First-principles data

Formula  Space group  System  Theory  Remark  Result  experiment
monoclinic SnGa2Te4  C2/m  cell parameters taken from Ga2GeTe4  GGA-PBEsol  -  lowest optical phonon at the zone centre (negative if imaginary) 20.81 cm⁻¹  -
MnFeGa2  P4/mmm  -  r²SCAN  -  calculated band gap 0.00 eV  -
triclinic MgCaLi2Br4Cl2  P1  -  LDA  -  calculated smallest direct gap 4.305 eV  -
Ag3Sn  I4/mmm  -  r2SCAN+rVV10  -  volume 18.5 Å³/atom  Ag3Sn (Pmmn): volume 18.49 Å³/atom (diffraction)
Ag2Au2SnSb  P4mm  -  MACE-MPA-0 (machine-learned potential)  -  shear modulus (Hill average) 15.13 GPa; Young's modulus (Hill average) 42.45 GPa; elastic constant C11 81.94 GPa; elastic constant C12 70.45 GPa; elastic constant C13 62.64 GPa; elastic constant C33 99.79 GPa  -
tetragonal Ni3CoCa2As4  P-4m2  -  r2SCAN + SOC  -  orbital moments (spins along c, Co) 0.073 μB; orbital moments (spins along a, Co) 0.071 μB  -
crystalline Ag3Cd/a-HfO2, with 4.5 interfacial O atoms per nm²  -  -  r²SCAN  a learned potential made the glass; this method failed its lab check  effective work function 5.393 eV  -
rhombohedral SnHfCd2O6  R3  -  HSE  -  calculated band gap 3.60 eV  -